Calculated properties

At the r2SCAN with HSE06 band edges level, Al substituting for Sc in Sc$_{2}$C$_{3}$N$_{6}$ [R-3c, #167] shows a (+1/0) defect level above the top of the valence band of 0.62 eV and a (+1/0) defect level below the bottom of the conduction band of 4.05 eV. According to r2SCAN meta-GGA, intermetallic Lu$_{5}$Tl$_{3}$ [P6$_{3}$/mcm, #193] has a L* (CIELAB colour) of 79, an a* (CIELAB colour) of -6, a CIELAB yellow-blue coordinate b* of 8 and a metric chroma C*$_{ab}$ of 10. At the rVV10 level, C$_{2}$CuN$_{2}$Se$_{2}$ [C2/m, #12] (at a pressure of 1 GPa) shows a mean atomic volume of 17.5 Å³ per atom. According to MACE-MPA-0 (machine-learned potential), intermetallic Sc$_{2}$Cu$_{3}$In$_{2}$ [R-3m, #166] (remark: without LO-TO splitting) has an ω$_{max}$(Γ) of 200 cm⁻¹. According to MEAM (force field), rock-salt NbC [Fm-3m] (+1.5% uniaxial strain along [111]) has an E$_{strain}$ of 3.685 meV per atom and a stress along the uniaxial loading direction (positive for tension) of 6.679 GPa. According to r2SCAN+rVV10, the barium palladium sulfide Ba$_{6}$PdS$_{5}$ [C2/m, #12] (600 K) has a third-order force as a percentage of the second-order force for classical thermal displacements of 29 and a Γ$_{4ph}$ as a percentage of Γ$_{total}$ for heat-carrying phonons of 12. At the r2SCAN meta-GGA level, the rubidium potassium plutonium oxide Rb$_{2}$K$_{2}$PuO$_{6}$ [C2/m, #12] shows an E above hull of 103 meV per atom, a cohesive energy of the solid of 4.11 eV/atom, a mass density of 4.40 g/cm³ and a formation enthalpy with spin-orbit coupling of -2.050 eV/atom. At the r2SCAN+rVV10 level, the (010) face of beta-SeO$_{2}$ (O termination above SeO) shows an outward relaxation of surface O atoms relative to the slab center of 0.12 Å. According to r2SCAN meta-GGA, V$_{5}$Ge$_{2}$Si [I4/mcm, #140] has an average volume of vanadium atoms by Bader partitioning of 11.0 Å^3, an average volume of germanium atoms by Bader partitioning of 18.2 Å^3 and an average volume of silicon atoms by Bader partitioning of 15.9 Å^3. At the r2SCAN meta-GGA level, CaC2-type LuC$_{2}$ shows a Lu 5d PDOS at E$_{F}$ (states/eV/Lu atom) of 0.33, a Lu 4f PDOS at E$_{F}$ (states/eV/Lu atom) of 0.005 and a C 2p PDOS at E$_{F}$ (states/eV/C atom) of 0.15. At the r2SCAN+rVV10 level, the cesium aluminum phosphide Cs$_{3}$AlP$_{2}$ [P2$_{1}$/c, #14] shows a mean atomic volume of 37.3 Å³ per atom. When it is measured, the volume is 37.80 Å³/atom (diffraction). According to r2SCAN+rVV10, UIn$_{2}$Cl$_{4}$F$_{2}$ [C2/m, #12] has a mean atomic volume of 25.2 Å³ per atom. At the r2SCAN+rVV10 shifted to the HSE06 gap level, Ba$_{3}$AsP [Cmmm, #65] shows a theoretical absorption onset relative to the band gap of 0.05 eV, a direct absorption onset at α = 10 μm⁻¹ of 1.74 eV, a linear absorption coefficient (direct transitions, 589 nm) of 15 per μm and an ideal solar cell efficiency for a 0.5 μm thick absorber with direct absorption only of 19.4 %. At the r2SCAN meta-GGA level, intermetallic Cu$_{4}$Sn [R-3m, #166] shows a mean atomic volume of 14.6 Å³ per atom. At the r2SCAN with HSE06 band edges level, O substituting for P in gallium aluminum phosphide GaAl$_{3}$P$_{4}$ [P-43m, #215] shows an unpaired-spin count for q = +1 of 0.00, an unpaired-spin count for q = 0 of 1 and an unpaired-spin count for q = -1 of 0.00. According to r2SCAN meta-GGA, intermetallic Cr$_{5}$Rh$_{6}$Ir [Immm, #71] has a Cr 3d PDOS at E$_{F}$ (states/eV/Cr atom) of 0.77, a Rh 4d PDOS at E$_{F}$ (states/eV/Rh atom) of 0.61 and an Ir 5d PDOS at E$_{F}$ (states/eV/Ir atom) of 0.74.